Calculated properties

Within r2SCAN, K3Ti2TaO8 [P-3m1] is found to have an E_coh with spin-orbit coupling of 5.87 eV/atom.
C20H20Cl2N2O4 [P-1] was studied in r2SCAN+rVV10, where its elastic constant C11 equals 24.5 GPa, its elastic constant C12 equals 11.3 GPa, its elastic constant C13 equals 14.9 GPa, its elastic constant C22 equals 19.6 GPa, its elastic constant C23 equals 9.4 GPa and its elastic constant C33 equals 22.2 GPa.
BaFeH2P3O11 [P1] was studied in HSE06, where its computed E_g equals 3.95 eV.
Within r2SCAN, CaRuIrP2 [P3221] is found to have a zz component of the Ca electric-field-gradient tensor in its principal axis system of -2.33 ×10²¹ V/m², a (V_xx − V_yy)/V_zz at the Ca site of 0.39, a Ca quadrupolar coupling constant C_Q (absolute value) of 2.30 MHz, a position of the highest-frequency peak in the calcium NQR spectrum of 0.485 MHz, a zz component of the Ru electric-field-gradient tensor in its principal axis system of 7.83 ×10²¹ V/m² and a (V_xx − V_yy)/V_zz at the Ru site of 0.20.
The (110) face of V7Ge [Pm-3] (VGe termination above 2 V and, on the other side, 2 V termination above 2 V and 2 V) was studied in r2SCAN, where its mean surface energy γ equals 2.81 J/m² and its tensile surface stress averaged over both faces and all in-plane directions equals 2.4 N/m.
Ag2GaCrF8 [Cmmm] was studied in r2SCAN+U, where its formation energy from the elements equals -2.34 eV/atom.
Within r2SCAN with HSE06 band edges, a native oxygen interstitial (O_i) in columbite-type zinc metavanadate (Δμ at the growth limit of lowest defect ΔH_f) (remark: further charges may be stable) is found to have a formation energy in the +4 charge state with the Fermi level at the valence band maximum of -0.36 eV, a formation energy in the +3 charge state with the Fermi level at the valence band maximum of 0.32 eV, a formation energy in the +2 charge state with the Fermi level at the valence band maximum of 0.81 eV, a formation energy in the +1 charge state with the Fermi level at the valence band maximum of 1.87 eV and a formation energy in the 0 charge state with the Fermi level at the valence band maximum of 3.45 eV.
Within r2SCAN, Fr2KBiH2F4 [I4/mmm] is found to have a lowest zone-center optical phonon frequency (negative if imaginary) of -31.03 cm⁻¹, an average high-frequency dielectric constant of 2.886, a n_avg (long-wavelength limit, mean over directions) of 1.699 and an optical birefringence (extraordinary minus ordinary) of 0.188.
CsScH2P2O8 [P2_1/c] (+4.5% uniaxial strain parallel to [100]) was studied in r2SCAN+D3(BJ) (remark: without LO-TO splitting), where its maximum zone-center phonon frequency (no LO-TO splitting) equals 3633 cm⁻¹.
Within r2SCAN, HoMoO4F [P2_1/c] is found to have an elastic constant C11 of 155 GPa, an elastic constant C12 of 69.7 GPa, an elastic constant C13 of 65.3 GPa, an elastic constant C22 of 151 GPa, an elastic constant C23 of 62.1 GPa and an elastic constant C33 of 164 GPa.
Y3Ir2 [R-3] was studied in r2SCAN, where its unscreened Drude ħω_p equals 2.08 eV, its unscreened plasma energy (minimum over polarisation directions) equals 1.79 eV, its lowest bulk plasmon energy equals 12.14 eV, its opaque-surface solar absorptance α_sol equals 44 %, its visible transmittance T_vis at a film thickness of 10 nm equals 20 % and its width of the hyperbolic region equals 0.00 eV.
Ca2AlTaO6 [P2_1/c] was studied in PBE0 (remark: of the electrons alone, at long wavelengths), where its n equals 1.95 and its birefringence equals 0.0117.
Within r2SCAN with HSE06 band edges, a native gallium interstitial (Ga_i) in chalcopyrite silver gallium sulfide [I-42d] (Δμ at the growth limit of lowest defect ΔH_f) (remark: further charges may be stable) is found to have a formation energy (E_F = E_g/2) of 2.30 eV.
LaRhIn2 [Cmcm] was studied in r2SCAN, where its a-axis lattice constant equals 4.581 Å, its b equals 10.15 Å and its cell parameter along the c axis equals 7.987 Å. Experimentally, LaRhIn2 (Cmcm) has a = 4.482, b = 10.257, c = 7.951 Å (diffraction, on the paper's own axes).
Rb3Tl3CoF8 [R-3m] was studied in r2SCAN+U, where its E_above_hull equals 71 meV/atom, its density equals 5.52 g cm⁻³ and its ΔE_f with SOC equals -2.320 eV/atom.
Within HISS, HgIn4As4Te [R3m] is found to have an electron effective mass of 0.03 m_0.
Within r2SCAN+rVV10, fcc Cu (100)/HfO2 (010) (Pbca) is found to have a shortest interfacial contact distance of 1.92 Å and a potential step due to the interface dipole of 0.11 eV.
Within r2SCAN, K6Si2O7 [P2_1/c] (300 K) is found to have a median phonon group velocity (heat-carrying modes) of 2.5 km s⁻¹.
Sc3ZrAu4 [R-3m] was studied in r2SCAN, where its distance between the nearest scandium and gold atoms equals 2.91 Å and its distance between the nearest zirconium and gold atoms equals 2.94 Å.
ZrRh2Si2 [I4/mmm] was studied in r2SCAN, where its L* equals 78, its CIE 1976 a* coordinate equals 0.00, its CIELAB b* equals 10 and its C* (CIELAB color) equals 10.
Within r2SCAN, the (010) face of LaGaOS2 [Pbcm] (S termination above La) is found to have an outward relaxation of surface S atoms relative to the slab center of 0.02 Å.
Rb2CrBr4 [I4/mmm] was studied in MACE-MPA-0 (machine-learned potential), where its lowest zone-center optical phonon frequency (negative if imaginary) equals 39.90 cm⁻¹.
TaNb14Rh [Cmmm] was studied in r2SCAN, where its optical dielectric constant (real part, 633 nm) equals -8.8 and its absorptive part ε_2 of the complex permittivity for 633 nm light equals 24.
Within r2SCAN, PdSi64 [R-3m] is found to have a m*_DOS (electrons) of 1.3 m_0, a conduction band effective density of states N_c at 300 K of 3.5e+19 cm^-3, a ΔE to next CB of 0.03 eV, a m_h* of 0.32 m_0, a density-of-states mass m_d* for holes of 1.0 m_0 and a N_v at 300 K of 2.6e+19 cm^-3.